monoclinic LiErP$_{4}$O$_{12}$ (lithium erbium tetraphosphate) in C2/c was studied in r2SCAN meta-GGA, where its elastic constant (C46) equals 0.4 GPa.
Within r2SCAN meta-GGA, rock-salt yttrium monotelluride is found to have a bulk modulus of 66 GPa. Experiment gives it a bulk modulus of 67 GPa (powder, high-pressure energy-dispersive XRD).
Within r2SCAN meta-GGA, orthorhombic Sr$_{2}$CuSi$_{3}$ in Fmmm is found to have an elastic constant (C44) of 41.2 GPa, an elastic constant (C55) of 70.2 GPa and an elastic constant (C66) of 41.1 GPa.
monoclinic MoMn$_{3}$AlAs$_{4}$ in Cm was studied in r²SCAN+rVV10, where its energy of formation equals -0.23 eV/atom.
monoclinic LiNb$_{3}$O$_{8}$ (lithium triniobate) in Cm was studied in r2SCAN meta-GGA, where its elastic constant (C11) equals 216 GPa, its elastic constant (C12) equals 113 GPa, its elastic constant (C13) equals 51.6 GPa, its elastic constant (C22) equals 303 GPa, its elastic constant (C23) equals 57.2 GPa and its elastic constant (C33) equals 197 GPa.
Within r2SCAN meta-GGA, orthorhombic CeNb$_{3}$O$_{9}$ in Pna2$_{1}$ is found to have a density of 5.95 g/cm³, an energy above competing phases of -1 meV/atom and a cohesive energy of 6.88 eV/atom.
Within r2SCAN meta-GGA, tetragonal Y$_{5}$Cu$_{4}$Al in P4/mmm is found to have a density of 5.649 g/cm³, a mean distance to the nearest neighbour of 3.009 Å, a lattice constant a of 3.479 Å, a lattice constant c of 17.62 Å and a mean distance from the Y site to its first shell of neighbours of 3.116 Å.
Within r2SCAN meta-GGA, the neutral Zn self-interstitial in hexagonal Sr$_{2}$CuZn$_{2}$Sb$_{3}$ in P6$_{3}$/mmc (vs. pure elements, 48 atoms/cell) is found to have a defect formation energy of 1.50 eV.
cubic LaSrMg$_{4}$ in F$\bar{4}$3m was studied in DFT (PBEsol), where its lowest optical phonon at the zone centre (negative if imaginary) equals 91.08 cm⁻¹, its electron-phonon coupling constant λ equals 0.316 and its electrons' mean free path at 300 K equals 5.920 nm.
Within r2SCAN meta-GGA, breathing pyrochlore CuInCr$_{4}$Se$_{8}$ is found to have an energy above hull of 0.0 meV/atom, a cohesive energy of 3.68 eV/atom and a density of 5.62 g/cm³.
tetragonal MgZnAl$_{2}$ in I$\bar{4}$m2 was studied in r2SCAN meta-GGA, where its wavelength (dip in reflectance) equals 740 nm and its reflectance (dip in reflectance) equals 78 %.
trigonal CaMnRuO$_{6}$ in P312 was studied in r²SCAN+U, where its electrons per atom (filled shells, Mn 3d) equals 4.8, its band centre from the Fermi level (filled shells, Mn 3d) equals -4.25 eV, its electrons per atom (filled shells, Ru 4d) equals 5.4, its band centre from the Fermi level (filled shells, Ru 4d) equals -4.82 eV, its electrons per atom (filled shells, O 2p) equals 4.9 and its band centre from the Fermi level (filled shells, O 2p) equals -3.20 eV.
tetragonal ThOTe (001) with a hexagonal WSe$_{2}$ (0001) overlayer was studied in r²SCAN+rVV10 with HSE06 band edges, where its valence offset (film less substrate) equals 0.365 eV and its conduction offset (film less substrate) equals 1.24 eV.
Within r²SCAN + spin-orbit coupling, electrons in SrAlB3O7 in Cmme is found to have a Seebeck coefficient at 300 K (doping 1e+18 per cm³) of -464 μV/K, a Seebeck coefficient at 300 K (doping 1e+19 per cm³) of -270 μV/K, a Seebeck coefficient at 300 K (doping 1e+20 per cm³) of -106 μV/K and a Seebeck coefficient at 300 K (doping 1e+21 per cm³) of -35 μV/K.
Within r2SCAN meta-GGA, hexagonal TiRuP in P$\bar{6}$2m is found to have a shear modulus of 109 GPa, a Young's modulus of 284 GPa, a Poisson ratio of 0.30, a density of 7.29 g/cm³, a hydrostatic bulk modulus of 235 GPa and a universal anisotropy index of 0.05.
Within HSE06 hybrid DFT, CaPdCuZn in R3m is found to have a density of states within about 0.2 eV of the Fermi level of 0.341 states/eV per atom and a mean Fermi velocity of 9.429 10⁵ m/s.
Sr2ZnN2 in I4/mmm (at 300 K) was studied in r2SCAN meta-GGA, where its lattice thermal conductivity within one 100 nm grain (a) equals 4.7 W/(m K), its lattice thermal conductivity within one 100 nm grain (b) equals 4.7 W/(m K) and its lattice thermal conductivity within one 100 nm grain (c) equals 6.0 W/(m K).
F vacancy in Mg5(BO3)3F in Pnma was studied in r²SCAN with HSE06 band edges, where its emission width at 300 K (hole capture at charge 0) equals 0.83 eV.
Within DFT-LDA, tetragonal Sb$_{2}$GaP$_{2}$As in I4mm is found to have a density of states within about 0.2 eV of the Fermi level of 0.289 states/eV per atom.
tetragonal Mg$_{3}$VIr$_{4}$ in P4/mmm was studied in r2SCAN meta-GGA, where its sizes of spin moments (with spin-orbit coupling, V) equals 0.55 μB.
A Ga vacancy in rhombohedral NdGa$_{3}$(BO$_{3}$)$_{4}$ (neodymium gallium borate) in R32 (defect formation energy minimized over growth conditions) was studied in r²SCAN with HSE06 band edges, where its formation energy with Fermi level in mid gap equals 2.23 eV.
The (010) surface of Ag2HgGeSe2S2 in Fmm2 (ending in half a plane of Ag over Se, from the bulk band edges) was studied in HSE06 hybrid DFT, where its surface electron affinity equals 5.63 eV.
rhombohedral GaAl$_{2}$Ge in R3m was studied in r2SCAN meta-GGA, where its electrons per atom (filled shells, Ge 4s) equals 1.4, its band centre from the Fermi level (filled shells, Ge 4s) equals -8.41 eV, its electrons per atom (filled shells, Ge 4p) equals 2.8 and its band centre from the Fermi level (filled shells, Ge 4p) equals -3.54 eV.
BaRu2C2 in Fddd was studied in r2SCAN meta-GGA, where its volume equals 14.8 Å³/atom.
Within r²SCAN with HSE06 band edges, Li on Mg's site in MgZnS2 in P-4m2 is found to have a transition level above valence band (0/-1) of 0.89 eV and a transition level below conduction band (0/-1) of 2.92 eV.
Within r2SCAN meta-GGA, orthorhombic Pt$_{2}$Cu$_{3}$Ga in Pmm2 is found to have a unscreened plasma energy of free electrons of 5.76 eV, a least unscreened plasma energy over polarisations of 5.16 eV, a lowest plasmon of 14.10 eV, a plasmonic quality −ε1/ε2 at 633 nm of 0.16, a sunlight absorbed by an opaque piece of 37 % and a daylight through a 10 nm film of 24 %.
monoclinic CsCu$_{3}$Zn$_{2}$V$_{2}$O$_{10}$Cl in C2 was studied in r²SCAN+U, where its energy above hull equals 11 meV/atom and its density equals 4.20 g/cm³.
Within MACE-MPA-0 (machine-learned potential), tetragonal Ta$_{3}$Mn$_{2}$Fe in P4/mmm (fixed V$_{3}$Mn$_{2}$Fe cell) is found to have a lowest optical phonon at the zone centre (negative if imaginary) of 100.5 cm⁻¹.
triclinic C$_{18}$H$_{14}$ClN$_{3}$O$_{3}$ in P$\bar{1}$ was studied in r²SCAN+rVV10, where its electron mass (at 10° from a) equals 2.7 m_e, its electron mass (at 7° from b) equals 10 m_e and its electron mass (at 7° from the normal to the ab plane) equals 25 m_e.
Within r²SCAN+rVV10, the NiAl (110)/YF$_{3}$ (111) (β-YF3 type) interface (remark: this method failed a lab check: a work of adhesion's change between two substrates) is found to have a work of separation of 0.59 J/m², a work of adhesion (at most twice the metal's surface energy) of 0.59 J/m² and a contact angle of 135 degrees.
Th4GeSi in I422 (spin-orbit: if heavy) was studied in Eliashberg theory (on r²SCAN's linear response, with PBEsol's spin-orbit correction), where its superconducting temperature by isotropic Eliashberg theory in r2SCAN, with any correction for spin-orbit coupling equals 0.0 K, its superconducting temperature by anisotropic Eliashberg theory in r2SCAN, with any correction for spin-orbit coupling equals 0.0 K, its electron-phonon coupling λ in r2SCAN, with any correction for spin-orbit coupling equals 0.36, its logarithmic mean energy of the phonons that couple in r2SCAN, with any correction for spin-orbit coupling equals 10.5 meV, its Sommerfeld coefficient γ in r2SCAN, with any correction for spin-orbit coupling equals 12.15 mJ/(mol K²) and its product of λ and the phonons' mean square energy equals 64 meV².
Ba2GaSnN in P21/m was studied in r²SCAN+rVV10, where its field gradient Vzz (N) equals -2.26 ×10²¹ V/m², its field gradient's asymmetry (N) equals 0.42, its quadrupole coupling size (N) equals 1.12 MHz and its highest NQR line (N) equals 0.956 MHz.